{"formula": "Ba2Ni(BO3)2", "sg": "C2/m, no. 12", "xc": "r2SCAN+U", "bulk modulus [GPa]": 98}
{"formula": "CuSeO3 (copper(II) selenite)", "sg": "P-1, no. 2", "case": "at 2 gigapascals", "xc": "rVV10", "remark": "not the ground state", "lowest zone-center optical phonon frequency (negative if imaginary) [cm^-1]": 91.37}
{"formula": "Cr4RuIr3", "sg": "I4/mmm", "xc": "r2SCAN+SOC", "Cr orbital magnetic moment (spin quantization axis along c) [μ_B]": 0.009, "chromium orbital moment m_orb for S ∥ a [μ_B]": 0.030}
{"formula": "Rb2MoOCl5", "sg": "I4mm", "case": "+2% biaxial strain in the (110) plane", "xc": "DFT-r2SCAN", "mean atomic volume [Å³/atom]": 27.9}
{"formula": "Ca4Sb2S", "sg": "I-42d, no. 122", "case": "neutral Vac_Ca, supercell of 28 atoms", "xc": "r2SCAN+D3(BJ)-ATM", "calculated E_LUMO − E_HOMO [eV]": 0.000}
{"formula": "PdSe2Br6", "sg": "P-1, no. 2", "xc": "HSE06+D3", "lowest zone-center optical phonon frequency (negative if imaginary) [cm^-1]": 31.51}
{"formula": "C3H6IN3S2", "sg": "C2/c", "xc": "r2SCAN+rVV10", "conduction-band effective mass [m₀]": 4.60}
{"formula": "LuVO4 (lutetium orthovanadate)", "sg": "Cmcm, no. 63", "xc": "DFT-r2SCAN", "bulk modulus [GPa]": 81, "experiment": "LuVO4 (I41/amd): bulk modulus 147 GPa (powder, high-pressure X-ray diffraction in methanol-ethanol)"}
{"formula": "Ti8Ga4N", "sg": "Pmmm, no. 47", "xc": "DFT-r2SCAN", "shear elastic modulus [GPa]": 67, "Young's modulus E [GPa]": 172}
{"formula": "Ni2InGe", "sg": "P21/m, no. 11", "case": "(012) facet, spin-paired calculation", "xc": "DFT-r2SCAN", "specific surface energy [J/m²]": 1.01}
{"formula": "SrNiS2", "sg": "P4/nmm, no. 129", "xc": "DFT-r2SCAN", "DOS(E_F) [per eV per atom]": 0.10}
{"formula": "LaTi2Ga4", "sg": "I4/mmm", "xc": "DFT-r2SCAN", "5d-projected electron count per La site in the occupied bands": 2.4, "occupied La 5d band center relative to the Fermi level [eV]": -2.52, "4f-projected electron count per La site in the occupied bands": 0.2, "occupied La 4f band center relative to the Fermi level [eV]": -1.76, "3d-projected electron count per Ti site in the occupied bands": 2.9, "occupied Ti 3d band center relative to the Fermi level [eV]": -1.44}
{"formula": "C21H14N2OS", "sg": "P-1", "xc": "r2SCAN+rVV10", "mean atomic volume [Å³/atom]": 10.0}
{"formula": "Tl4TiSe4", "sg": "P21/c, no. 14", "xc": "r2SCAN+rVV10", "6s-projected electron count per Tl site in the occupied bands": 1.8, "mean energy of the filled thallium 6s states measured from the valence band edge [eV]": -4.07, "6p-projected electron count per Tl site in the occupied bands": 1.0, "3d-projected electron count per Ti site in the occupied bands": 2.7, "mean energy of the filled titanium 3d states measured from the valence band edge [eV]": -1.51, "4p-projected electron count per Se site in the occupied bands": 4.5}
{"formula": "WMo3", "sg": "P4/mmm, no. 123", "case": "(100) facet, terminated by half a plane of Mo over WMo", "xc": "DFT-r2SCAN", "outward displacement of the outermost Mo atoms relative to the slab centre [Å]": -0.23}
{"formula": "Zn2As2O7", "sg": "C2/c", "xc": "DFT-r2SCAN", "lowest zone-center optical phonon frequency (negative if imaginary) [cm^-1]": 78.62, "mean high-frequency relative permittivity": 3.365, "static refractive index n(0) averaged over directions": 1.834}